{"compound": "InBiSe2", "space_group": "R-3m", "method": "PET-OMAD-S (machine-learned potential)", "lowest optical phonon at the zone centre (negative if imaginary) [cm⁻¹]": 58.77, "mean linear thermal expansion coefficient at 300 K [10⁻⁶/K]": 18.77, "mean Grüneisen parameter at 300 K": 1.550, "heat capacity at constant pressure at 300 K [J/(mol K)]": 100.72, "entropy at 298.15 K [J/(mol K)]": 196.64}
{"compound": "AgAuS4", "space_group": "P2/c", "method": "PET-OMAD-S (machine-learned potential)", "lowest optical phonon at the zone centre (negative if imaginary) [cm⁻¹]": 51.87, "mean linear thermal expansion coefficient at 300 K [10⁻⁶/K]": 18.52, "mean Grüneisen parameter at 300 K": 1.085, "heat capacity at constant pressure at 300 K [J/(mol K)]": 138.00, "entropy at 298.15 K [J/(mol K)]": 198.72}
{"compound": "antifluorite Li2S", "space_group": "Fm-3m", "method": "LDA", "lowest optical phonon at the zone centre (negative if imaginary) [cm⁻¹]": 355.4, "mean linear thermal expansion coefficient at 300 K [10⁻⁶/K]": 20.36, "mean Grüneisen parameter at 300 K": 1.199, "heat capacity at constant pressure at 300 K [J/(mol K)]": 62.82, "entropy at 298.15 K [J/(mol K)]": 56.70, "measured": "standard entropy = 60.7 J/(mol K) (cubic, 298 K)"}
{"compound": "Te", "space_group": "P3121", "method": "PET-OMAD-S (machine-learned potential)", "lowest optical phonon at the zone centre (negative if imaginary) [cm⁻¹]": 79.01, "mean linear thermal expansion coefficient at 300 K [10⁻⁶/K]": -4.067, "thermal expansion coefficient across the c axis at 300 K [10⁻⁶/K]": 9.111, "thermal expansion coefficient along the c axis at 300 K [10⁻⁶/K]": -30.42, "mean Grüneisen parameter at 300 K": -0.281, "heat capacity at constant pressure at 300 K [J/(mol K)]": 24.55, "measured": "linear thermal expansion coefficient = 16.8 10⁻⁶/K (hexagonal, 293 K), linear thermal expansion coefficient = 28 10⁻⁶/K (trigonal, in the basal plane, 298 K), linear thermal expansion coefficient = -1.6 10⁻⁶/K (trigonal, single crystal, along c, 293 to 373 K), Grüneisen parameter = 1.44 (from thermal expansion, bulk modulus and heat capacity), heat capacity = 25.73 J/(mol K) (at 298 K)"}
{"compound": "vaesite (NiS2)", "method": "r2SCAN", "lowest optical phonon at the zone centre (negative if imaginary) [cm⁻¹]": 136.2, "mean linear thermal expansion coefficient at 300 K [10⁻⁶/K]": 11.84, "mean Grüneisen parameter at 300 K": 1.537, "heat capacity at constant pressure at 300 K [J/(mol K)]": 69.48, "entropy at 298.15 K [J/(mol K)]": 78.99, "measured": "heat capacity = 70.6 J/(mol K) (298 K), standard entropy = 72 J/(mol K) (298 K)"}
{"compound": "CdCN2", "space_group": "R-3m", "method": "PBEsol", "lowest optical phonon at the zone centre (negative if imaginary) [cm⁻¹]": 192.9, "mean linear thermal expansion coefficient at 300 K [10⁻⁶/K]": 10.30, "thermal expansion coefficient across the c axis at 300 K [10⁻⁶/K]": 12.98, "thermal expansion coefficient along the c axis at 300 K [10⁻⁶/K]": 4.923, "mean Grüneisen parameter at 300 K": 1.257, "heat capacity at constant pressure at 300 K [J/(mol K)]": 70.80}
{"compound": "LuCaS2", "space_group": "P4/mmm", "method": "r2SCAN", "lowest optical phonon at the zone centre (negative if imaginary) [cm⁻¹]": 112.8, "mean linear thermal expansion coefficient at 300 K [10⁻⁶/K]": 12.08, "thermal expansion coefficient across the c axis at 300 K [10⁻⁶/K]": 12.51, "thermal expansion coefficient along the c axis at 300 K [10⁻⁶/K]": 11.23, "mean Grüneisen parameter at 300 K": 1.694, "heat capacity at constant pressure at 300 K [J/(mol K)]": 93.64}
{"compound": "AlIrTiMg", "space_group": "F-43m", "method": "r2SCAN", "lowest optical phonon at the zone centre (negative if imaginary) [cm⁻¹]": 175.2, "mean linear thermal expansion coefficient at 300 K [10⁻⁶/K]": 8.974, "mean Grüneisen parameter at 300 K": 1.794, "heat capacity at constant pressure at 300 K [J/(mol K)]": 89.20, "entropy at 298.15 K [J/(mol K)]": 102.28}